Simulation summary

Q: What does WC give for SrMg$_{2}$Si$_{2}$ [#139] (on the lattice of BaMg2Si2)?
A: The near-Fermi-level density of states (DOS, window half-width ≈ 0.2 eV) is 0.276 states/eV per atom.

Q: What does r2SCAN-L give for Ag$_{2}$CdPbS$_{2}$Se$_{2}$ [#42]?
A: The near-Fermi-level density of states (DOS, window half-width ≈ 0.2 eV) is 0.158 states/eV per atom.

Q: What does DFT (PBEsol) give for ZrPt7 [Fm-3m]?
A: The near-Fermi-level density of states (DOS, window half-width ≈ 0.2 eV) is 1.012 states/eV per atom.

Task: estimate the DFT (PBEsol) result for a slab cut parallel to the (100) plane of Ba$_{3}$Al$_{2}$GeSi (about 11 Å thick (on the ordered crystal's own axes), with Zn for the outermost Al).
Answer: near-Fermi-level density of states (DOS, window half-width ≈ 0.2 eV) 0.725 states/eV per atom

Task: estimate the mBEEF result for Fe4Ti3Si [Im-3m] (at 10 GPa).
Answer: near-Fermi-level density of states (DOS, window half-width ≈ 0.2 eV) 0.096 states/eV per atom

Task: estimate the BEEF-vdW result for VIr$_{2}$Rh [#123].
Answer: near-Fermi-level density of states (DOS, window half-width ≈ 0.2 eV) 0.579 states/eV per atom, average Fermi velocity 4.690 10⁵ m/s, G$_{Hill}$ 190.3 GPa, VRH-averaged elastic modulus E 467.4 GPa, elastic stiffness coefficient c$_{11}$ 480.6 GPa and elastic stiffness coefficient c$_{12}$ 184.1 GPa

Q: What does HSE06 hybrid DFT give for the (101) surface of Mn$_{3}$Co$_{7}$ [#123] (4.8 Å film) (remark: not the ground state; doubtful)?
A: The near-Fermi-level density of states (DOS, window half-width ≈ 0.2 eV) is 0.238 states/eV per atom and the spin polarization ratio near the Fermi energy is 4.75 %.

Task: estimate the AM05 result for BaCd$_{2}$AgZn [#107].
Answer: near-Fermi-level density of states (DOS, window half-width ≈ 0.2 eV) 0.639 states/eV per atom

Task: estimate the r2SCAN-L result for Ta$_{4}$Mo$_{3}$W [#123].
Answer: near-Fermi-level density of states (DOS, window half-width ≈ 0.2 eV) 0.727 states/eV per atom

Task: estimate the r2SCAN meta-GGA result for YSc$_{2}$As$_{3}$ [#139] (on the lattice of YSc2Sb3).
Answer: near-Fermi-level density of states (DOS, window half-width ≈ 0.2 eV) 0.069 states/eV per atom

Q: What does SCAN give for TiIr$_{3}$SiGe [#187]?
A: The near-Fermi-level density of states (DOS, window half-width ≈ 0.2 eV) is 0.796 states/eV per atom.

Task: estimate the DFT (PBEsol) result for LiMgPtSb [#216].
Answer: near-Fermi-level density of states (DOS, window half-width ≈ 0.2 eV) 0.123 states/eV per atom, G$_{Hill}$ 34.31 GPa, VRH-averaged elastic modulus E 91.72 GPa, elastic stiffness coefficient c$_{11}$ 113.2 GPa, elastic stiffness coefficient c$_{12}$ 83.91 GPa and elastic stiffness coefficient c$_{44}$ 59.95 GPa

Q: What does DFT (PBEsol) give for CuZr [#8] (-3% uniaxial strain along [001])?
A: The near-Fermi-level density of states (DOS, window half-width ≈ 0.2 eV) is 0.973 states/eV per atom, the E$_{strain}$ is 0.241 meV/atom and the σ$_{uniaxial}$ (tensile > 0) is -0.762 GPa.

Task: estimate the r2SCAN meta-GGA result for BaHgCu$_{2}$P$_{2}$ [#164].
Answer: near-Fermi-level density of states (DOS, window half-width ≈ 0.2 eV) 0.228 states/eV per atom

Q: What does mBEEF give for Sr2Pt2Sn [C2/c]?
A: The near-Fermi-level density of states (DOS, window half-width ≈ 0.2 eV) is 0.474 states/eV per atom.

Task: estimate the HSE06 hybrid DFT result for a (101) film of Sr3Co2O4Cl2 (about 8 Å thick, with Ni for the outermost Co) (remark: doubtful: the run may have ended in a false, metastable or unconverged electronic or spin state).
Answer: near-Fermi-level density of states (DOS, window half-width ≈ 0.2 eV) 0.073 states/eV per atom, spin polarization ratio near the Fermi energy -8.34 % and highest spin moment of any atom 2.390 Bohr magnetons

Q: What does DFT-LDA give for AlP$_{2}$ [#191]?
A: The near-Fermi-level density of states (DOS, window half-width ≈ 0.2 eV) is 0.414 states/eV per atom and the average Fermi velocity is 11.62 10⁵ m/s.

Q: What does TM give for Nb$_{3}$Pd [#223]?
A: The near-Fermi-level density of states (DOS, window half-width ≈ 0.2 eV) is 1.184 states/eV per atom.

Task: estimate the r2SCAN meta-GGA result for HfTi2 [P6/mmm] (on the lattice of HfZr2).
Answer: near-Fermi-level density of states (DOS, window half-width ≈ 0.2 eV) 0.979 states/eV per atom, average Fermi velocity 1.838 10⁵ m/s, Drude plasma energy ħω_p averaged over directions 1.553 eV, basal-plane Drude plasma energy ħω_p 1.595 eV, ω$_{p}$ ∥ c 1.464 eV and orientationally averaged ρλ figure of merit 42.23 10⁻¹⁶ Ω m²

Q: What does r2SCAN meta-GGA give for the (010) surface of Au3InAl [P21/m] (8.5 Å film) (remark: doubtful)?
A: The near-Fermi-level density of states (DOS, window half-width ≈ 0.2 eV) is 0.310 states/eV per atom.

Task: estimate the SCAN+rVV10 result for Ru$_{3}$Al$_{2}$Si [#65] (+3% biaxial strain in the (100) plane).
Answer: near-Fermi-level density of states (DOS, window half-width ≈ 0.2 eV) 0.564 states/eV per atom, E$_{strain}$ 33.66 meV/atom and ⟨σ$_{∥}$⟩ (tension positive) 13.49 GPa

Task: estimate the DFT-LDA result for Ta$_{3}$Ti$_{2}$CN$_{4}$ [#187] (on the lattice of Ta3V2CN4).
Answer: near-Fermi-level density of states (DOS, window half-width ≈ 0.2 eV) 0.534 states/eV per atom and highest spin moment of any atom 0.000 Bohr magnetons

Q: What does DFT-LDA give for Co$_{2}$B [#140] (+2.4% biaxial strain in the (001) plane, other dimensions held)?
A: The near-Fermi-level density of states (DOS, window half-width ≈ 0.2 eV) is 1.206 states/eV per atom, the spin polarization ratio near the Fermi energy is -49.76 %, the highest spin moment of any atom is 0.853 Bohr magnetons, the magneto-crystalline anisotropy energy per atom (positive values indicate an easy axis) is -0.036 meV/atom, the K$_{u}$ is -0.676 MJ/m³ and the m$_{L}$ (most magnetic element) is 0.032 Bohr magnetons.
Experimentally, unstrained Co2B (tetragonal CuAl2-type, I4/mcm) has an ordered moment of 0.8 μB (for Co).

Q: What does DFT (PBEsol) give for Ga$_{4}$AlN$_{2}$Sb$_{3}$ [#160]?
A: The near-Fermi-level density of states (DOS, window half-width ≈ 0.2 eV) is 0.228 states/eV per atom.

Q: What does LAK give for MoWS6 [P4mm]?
A: The near-Fermi-level density of states (DOS, window half-width ≈ 0.2 eV) is 0.207 states/eV per atom.

Q: What does rMS-RPBEl give for SrAu$_{4}$Bi$_{4}$ [#87]?
A: The near-Fermi-level density of states (DOS, window half-width ≈ 0.2 eV) is 0.303 states/eV per atom.

Q: What does r2SCAN+SOC give for TiAg$_{2}$Al [#225]?
A: The near-Fermi-level density of states (DOS, window half-width ≈ 0.2 eV) is 0.503 states/eV per atom.

Task: estimate the TM result for HfZr$_{2}$N [#71].
Answer: near-Fermi-level density of states (DOS, window half-width ≈ 0.2 eV) 0.533 states/eV per atom and average Fermi velocity 3.770 10⁵ m/s

Task: estimate the rVV10 result for GaAl$_{3}$N$_{3}$As [#8] (at 6 GPa).
Answer: near-Fermi-level density of states (DOS, window half-width ≈ 0.2 eV) 0.077 states/eV per atom

Q: What does DFT (PBEsol) give for the (001) surface of Pd$_{3}$Ag$_{2}$Sn [#10] (6.9 Å film)?
A: The near-Fermi-level density of states (DOS, window half-width ≈ 0.2 eV) is 0.317 states/eV per atom.

Task: estimate the OFR2 result for SrAu$_{2}$ [#191] (on the lattice of BaAu2).
Answer: near-Fermi-level density of states (DOS, window half-width ≈ 0.2 eV) 0.337 states/eV per atom and average Fermi velocity 7.757 10⁵ m/s

Q: What does r2SCAN meta-GGA give for NbV5Sn2 [P-4m2]?
A: The near-Fermi-level density of states (DOS, window half-width ≈ 0.2 eV) is 1.202 states/eV per atom.